First-principles data

trigonal ThAg2Bi2 (space group P-3m1) by r²SCAN => density 10.00 g/cm³, energy above competing phases 163 meV/atom, cohesive energy 3.49 eV/atom
α-HfNCl by r2SCAN+D4 => net moment 0.0 μB/atom
tetragonal Rb2NiPdF6 (space group P4/mmm) by r2SCAN linear response => magnon bandwidth by linear response 266 meV, Curie-Weiss temperature by linear response -669 K, magnon speed by linear response 75.4 km/s
cubic ordered Cs0.75K0.25Br (space group Pm-3m) by PBE+D3 => mean electron mass 0.39 m_e
hexagonal Sr2CuAsS (space group P6_3/mmc) by HSE06 => net moment 0.0 μB/atom
hexagonal CsRb3Hg3 (space group P6_3/m) by r²SCAN => density 4.45 g/cm³, energy above competing phases 16 meV/atom, cohesive energy 0.82 eV/atom, states at Fermi level 0.48 per eV per atom
TaSiP (space group P4/nmm) by r²SCAN => density 8.81 g/cm³, energy above competing phases 28 meV/atom, cohesive energy 5.99 eV/atom, states at Fermi level 0.23 per eV per atom
KSr2NF2 (space group P-3m1) by r2SCAN+rVV10 => volume 18 Å³/atom
antifluorite Li2Se, at 1.5 GPa by GW (G₀W₀@PBE) => theoretical smallest direct gap 5.303 eV
monoclinic InAlS3 (space group Cc) by PBE+D3(BJ) => hole mass (harmonic mean over directions) 1.378 m_e
trigonal InAl2N3 (space group P3m1) by r²SCAN => theoretical band gap 1.6 eV
rhombohedral CoTcCl6 (space group R3) by r2SCAN+U+rVV10 => density 3.33 g/cm³, energy above competing phases -24 meV/atom
LaNbO4 (space group Pmc21) by PBE => energy of formation -2.9 eV/atom
merenskyite (PdTe2), at 3 GPa by PBEsol => resistivity from phonons at 300 K (in the basal plane) 13.35 μΩ cm, resistivity from phonons at 300 K (along c) 15.82 μΩ cm, electron-phonon coupling constant λ 0.452, electrons' mean free path at 300 K 9.425 nm; vs experimental value: PdTe2 (CdI2-type, P-3m1) at ambient pressure: resistivity 70 μΩ cm (single crystal, in the basal plane, 300 K, electrical transport); PdTe2 (P-3m1) at ambient pressure: resistivity 23 μΩ cm (single crystal, 295 K, electrical transport), electron–phonon coupling constant 0.572 (by McMillan's formula, McMillan equation)
UNi2Si3 (space group I4/mmm) by r²SCAN => theoretical band gap 0.0 eV
monoclinic AlNbO4 (space group C2/m) by r²SCAN => energy of formation -3.1 eV/atom
monoclinic Rb2TiTeS2 (space group C2/m) by HSEsol => theoretical band gap 1.6 eV
tetragonal Cu2ZnCl4 (space group I-42m) by HSE06 => theoretical band gap 3.2 eV
orthorhombic TaW4C4N (space group Amm2) by r²SCAN => density 15.48 g/cm³, energy above competing phases 24 meV/atom, cohesive energy 7.90 eV/atom, states at Fermi level 0.11 per eV per atom
tetragonal CrMo2O6 (space group P4_2/mnm) by PBE => lead of parallel spins over the best other order -15 meV per magnetic atom
rhombohedral Mg2Zn3S4Se (space group R3m) by PBE0 => theoretical smallest direct gap 3.547 eV
tetragonal Co3Cu3Sb2 (space group P4mm) by PET-OMat-S (machine-learned potential) => volume 14 Å³/atom
GaS, isolated sheet, two layers, parallel, S over S by optB88-vdW => binding energy of the two layers 0.265 J/m²
Nb2AlC MAX phase by WC => theoretical band gap 0.0 eV; vs experimental value: band gap 0 eV (MAX phase, a metal, no gap)
half-Heusler YNiSb, +3% uniaxial strain along [001], other dimensions held by HSEsol => theoretical smallest direct gap 1.491 eV
B1 CdO by r²SCAN => density 8.18 g/cm³, energy above competing phases -339 meV/atom, cohesive energy 3.21 eV/atom; vs experimental value: density 8 g/cm³, cohesive energy 148 kcal/mol, or 3.209 eV per atom
(11-20) trigonal CaGaGeH surface (space group P3m1), 4.2 Å film by optB86b-vdW => surface electron affinity 3.6 eV
tetragonal ZrRuNiSi2 (space group I-4m2), neutral missing Ni atom, 25-atom cell by r²SCAN => density of states within about 0.4 eV of the Fermi level 0.505 states/eV per atom
hexagonal Zr3Mo2Si3B (space group P6_3/mcm) by r²SCAN => volume 16 Å³/atom
rhombohedral ordered Sc0.5Al0.5N (space group R-3m) by PBE => volume 10 Å³/atom
monoclinic Li3Zn2SbO6 (space group C2/m), temperature: 300 by Boltzmann equation in PET-MAD, on a structure that the potential relaxed and DFT didn't => mean width of the phonons, as a share of their frequency, at 300 K by the Boltzmann equation in a learned potential 8.2 %
monoclinic SrMgZn4P4 (space group C2/m) by r²SCAN => net moment 0.0 μB/atom